Rb3Co2F7 (No. 139) / r²SCAN+U / maximum local spin magnetic moment μ_spin within a sphere 2.63 μB
Ba2YbRuO6 (Fm-3m) / r2SCAN meta-GGA / maximum local spin magnetic moment μ_spin within a sphere 1.54 μB; vs measured: ordered moment 2.57 μB (for Ru, 10 K, neutron powder diffraction)
TaWO4 (Cmmm) / r²SCAN+U / maximum local spin magnetic moment μ_spin within a sphere 1.46 μB
Sr2CoAuN (No. 123) / r2SCAN meta-GGA / maximum local spin magnetic moment μ_spin within a sphere 1.29 μB
Ca2NiWO6 (No. 12) / r²SCAN+U / maximum local spin magnetic moment μ_spin within a sphere 1.70 μB; vs measured: Ca2NiWO6 (P21/c): ordered moment 1.94 μB (for Ni, at 10 K, by neutron diffraction, on a powder)
CoRh4Ir5 (No. 123) / r2SCAN meta-GGA / maximum local spin magnetic moment μ_spin within a sphere 1.95 μB
Ti5Sn2 (No. 12) / r2SCAN meta-GGA / maximum local spin magnetic moment μ_spin within a sphere 0.88 μB
KFe(NO3)(PO4) (No. 2) / r²SCAN+U / maximum local spin magnetic moment μ_spin within a sphere 3.97 μB
VAl (P21/m) / r2SCAN meta-GGA / maximum local spin magnetic moment μ_spin within a sphere 1.74 μB
GaV2O6 (No. 102) / r²SCAN+U / maximum local spin magnetic moment μ_spin within a sphere 0.79 μB / energy by which the best altermagnetic configuration is favored over the best non-altermagnetic one -0.7 meV per magnetic atom
ZnAlMoO4 (No. 63) / r²SCAN+U / maximum local spin magnetic moment μ_spin within a sphere 1.75 μB / energy by which the best altermagnetic configuration is favored over the best non-altermagnetic one -0.5 meV per magnetic atom
YPdTeO6 (No. 163) / r2SCAN meta-GGA / maximum local spin magnetic moment μ_spin within a sphere 0.57 μB
chromium tetraphosphide (No. 15) / r2SCAN meta-GGA / maximum local spin magnetic moment μ_spin within a sphere 1.49 μB
Y2MnPd3Si4 (P-4m2) / r2SCAN meta-GGA / maximum local spin magnetic moment μ_spin within a sphere 3.55 μB
Cu3TiF8 (No. 1) / r²SCAN+U / maximum local spin magnetic moment μ_spin within a sphere 0.71 μB
Cu2OF2 (No. 72) / r²SCAN+U / maximum local spin magnetic moment μ_spin within a sphere 0.69 μB / avg. spin splitting (VBM − 1 eV to VBM) 0.059 eV / mean spin splitting ⟨ΔEs⟩ of the empty bands (lowest 1 eV) 0.007 eV / energy by which the best altermagnetic configuration is favored over the best non-altermagnetic one 0.9 meV per magnetic atom